RbAgNpS3 (Cmcm); r²SCAN+rVV10; calculated VBM–CBM gap: 0.9 eV
WNbTa₃ (C2/m, #12); r2SCAN; Ta 5d PDOS at EF (states/eV/Ta atom): 0.89; Nb 4d PDOS at EF (states/eV/Nb atom): 1.15; W 5d PDOS at EF (states/eV/W atom): 0.72
Ca₂Cs₃Br₃Cl₄ (Immm, #71); r²SCAN + SOC; magnitude of the valence-band spin splitting: 0.00 meV; spin-splitting parameter α of the valence band: 0.00 eV Å; spin-orbit-induced spin splitting in the conduction band: 0.00 meV; spin-splitting parameter α of the conduction band: 0.00 eV Å
Al₂ScSr₃O₈ (C2/c, #15); r2SCAN; conduction-band density-of-states effective mass: 3.3 m₀; effective density of states for electrons at T = 300 K: 1.5e+20 cm⁻³; spacing of the two lowest conduction bands in the spin channel of the CBM: 0.13 eV; separation between the spin-up and spin-down conduction band minima: 3.86 eV; mh*: 2.2 m₀; DOS effective mass m*_DOS (holes): 2.1 m₀
Th₇Te₁₂ (P-6, #174); r²SCAN+rVV10; ΔHf: -1.5 eV/atom
Sr8AgBi5 (I-4); r²SCAN+rVV10; conduction-band density-of-states effective mass: 8.7 m₀; effective density of states for electrons at T = 300 K: 6.5e+20 cm⁻³; splitting between the lowest and second-lowest conduction bands: 0.10 eV; mh*: 1.1 m₀; DOS effective mass m*_DOS (holes): 2.6 m₀; effective density of states in the valence band at 300 K: 1.1e+20 cm⁻³
RuNiLaSi₂ (I-4m2, #119), on the lattice of LaNiRuGe2; MACE-MPA-0 (machine-learned potential); lowest Γ-point phonon frequency excluding acoustic modes (imaginary reported as negative): 96.73 cm-1
MgO (Fm-3m); PBEsol; incompressibility: 158 GPa [experimental value: bulk modulus 164 GPa]
CH on ZrSSe; r²SCAN+rVV10 with HSE06 band edges (remark: unreliable, as it has next to no gap; this method failed a lab check: barrier for holes); VBO (ZrSSe − CH): -0.564 eV
C₁₃H₁₃ClN₄O (P-1, #2); r²SCAN+rVV10; distance between the nearest hydrogen and nitrogen atoms: 1.01 Å; distance between the nearest carbon and hydrogen atoms: 1.08 Å; distance between the nearest carbon and oxygen atoms: 1.22 Å; distance between the nearest carbon and nitrogen atoms: 1.31 Å; shortest C–C distance: 1.39 Å; distance between the nearest carbon and chlorine atoms: 1.74 Å
NbKCl₆ (R-3, #148), at 8 GPa; PBEsol; lowest Γ-point phonon frequency excluding acoustic modes (imaginary reported as negative): 103.6 cm-1; average ε∞: 5.442; direction-averaged n(0): 2.333; optical birefringence (extraordinary minus ordinary): 0.000
CrCsAs₂O₇ (P2₁/c, #14); r²SCAN+U; splitting between the top valence band and the next same-spin band: 0.00 eV
Al₂Se₂S (Imm2, #44); HSE06; calculated minimum vertical gap between the valence and conduction bands: 3.26 eV
In3Al2As5 (R3m), +4.5% uniaxial strain along [0001], other dimensions held; r2SCAN; nearest-neighbor distance averaged over all atoms: 2.583 Å; shortest Al nearest-neighbour distance: 2.517 Å; longest center-to-vertex distance in the Al coordination polyhedron: 2.556 Å
wurtzite GaSb(21-30); r2SCAN; specific surface energy: 0.5 J m⁻²
PtRhTe2 (Amm2); r2SCAN; CIE L*: 78; CIE a*: 1; colour coordinate b*: 2; CIELAB chroma C*: 3
Ir₂Sr₃Ge₄ (C2/m, #12); r2SCAN; incompressibility: 66 GPa
CuSbTe₂ (Pnma, #62); r²SCAN+rVV10; Cu-projected mean phonon frequency: 129 cm-1; Sb-projected mean phonon frequency: 94 cm-1; Te-projected mean phonon frequency: 107 cm-1
Na3Ag2AuF6 (C2/m); PBEsol; incompressibility: 40 GPa
Zr12PtIn3 (P4/mmm); r2SCAN; width of the photon-energy range with hyperbolic dispersion: 0.00 eV; average interband dielectric loss factor ε″ over the 800–2500 nm band: 55
Pd₂Mg₄Sc₅ (Pbam, #55); r2SCAN; g(EF): 0.90 per eV per atom
Ba₂SrB₂O₆ (C2/m, #12); r2SCAN; constant-volume specific heat (Cv, 298 K): 0.406 J/g·K
BeZnGe2As4 (I-42m); HSE06 + SOC; intrinsic electrical conductivity in the a direction divided by the relaxation time at 300 K: 0.00085 ×10¹⁸ per Ω m s; intrinsic electrical conductivity in the a direction divided by the relaxation time at 600 K: 0.095 ×10¹⁸ per Ω m s; intrinsic electrical conductivity in the a direction divided by the relaxation time at 900 K: 0.63 ×10¹⁸ per Ω m s; intrinsic c-axis conductivity per unit relaxation time (σc/τ) at T = 300 K: 0.00069 ×10¹⁸ per Ω m s; intrinsic c-axis conductivity per unit relaxation time (σc/τ) at T = 600 K: 0.080 ×10¹⁸ per Ω m s; intrinsic c-axis conductivity per unit relaxation time (σc/τ) at T = 900 K: 0.54 ×10¹⁸ per Ω m s
ZnO, Sn–Ag complex (Sn_Zn–Ag_Zn); HSE06; magnetic moment (q = +2): 1 μB; magnetic moment (q = +1): 0 μB
Zr5CoSb3 (P63/mcm); r2SCAN; largest sphere-integrated spin magnetisation: 1.37 μB; mean spin-splitting energy over the uppermost 1 eV of the occupied bands: 0.063 eV; average spin splitting in the lowest 1 eV of unoccupied states: 0.054 eV; highest degree of spin polarisation of an electric current: 0.0 %; energy of the lowest competing magnetic order relative to the lowest altermagnetic order: 0.4 meV per magnetic atom
RhY₃Mg₃Si₂ (P-62m, #189); PET-OMat-S (machine-learned potential); lowest Γ-point phonon frequency excluding acoustic modes (imaginary reported as negative): 110.6 cm-1
In₂AgAsTe₂ (I-4m2, #119); r²SCAN+rVV10; theoretical density: 5.85 g/cm^3; energy relative to the most stable decomposition products: 12 meV/atom; cohesive energy Ec: 3.08 eV/atom
SrBa₄B₃N₆ (Im-3m, #229); r2SCAN; EFG asymmetry parameter η at the B site: 0.00; absolute value of the nuclear quadrupole coupling constant of boron: 3.32 MHz; highest pure quadrupole resonance frequency of boron: 1.66 MHz; N-site Vzz: -0.50 ×10²¹ V/m²; EFG asymmetry parameter η at the N site: 0.00; absolute value of the nuclear quadrupole coupling constant of nitrogen: 0.245 MHz
Bi₃AsS₃ (P2₁/m, #11); r²SCAN+rVV10; bulk modulus of elasticity: 32 GPa
SnCdAg₂Se₃S (Cm, #8), electron carriers; r²SCAN + SOC (remark: The undoped crystal's own electrons and holes change the coefficient by 10 μV/K or more up to 10¹⁸ per cm³ at 600 K and up to 10¹⁹ at 900 K, and the second set's often at heavier doping and lower temperature too. Those values hang on the gap, and on giving electrons and holes the same relaxation time. r2SCAN usually makes a gap too narrow. HSE06 gives these bands a gap of 0.81 eV); thermopower at 900 K for a doping level of 1e+18 cm⁻³: -122 μV K⁻¹; thermopower at 900 K for a doping level of 1e+19 cm⁻³: -141 μV K⁻¹; thermopower at 900 K for a doping level of 1e+20 cm⁻³: -72 μV K⁻¹
Ba2Pd2GaAl (Ibam); r²SCAN+rVV10; Al-site Vzz: -1.16 ×10²¹ V/m²; EFG asymmetry parameter η at the Al site: 0.67; absolute value of the nuclear quadrupole coupling constant of aluminum: 4.12 MHz; highest pure quadrupole resonance frequency of aluminum: 1.15 MHz
FeNaKCl₄ (P2₁, #4); r²SCAN+U+rVV10; convex hull distance ΔE_hull: 67 meV/atom; theoretical density: 2.39 g/cm^3